Calculated properties

DFT-r2SCAN gives hexagonal Zr5Sn4 [#193] a highest mode slope of 3.5 cm-1/GPa, a highest mode Gruneisen parameter of 1.53, a least Gruneisen parameter of modes from 50 cm-1 of 0.7 and a bulk modulus of 111 GPa. When TaSi2 (P6222) is measured, the bulk modulus is 192.5 GPa (295 K, resonant ultrasound spectroscopy). DFT-r2SCAN predicts that C40 TaSi2 [P6222] has a highest mode slope of 3.0 cm-1/GPa, a highest mode Gruneisen parameter of 1.40, a least Gruneisen parameter of modes from 50 cm-1 of 1.0 and a bulk modulus of 195 GPa.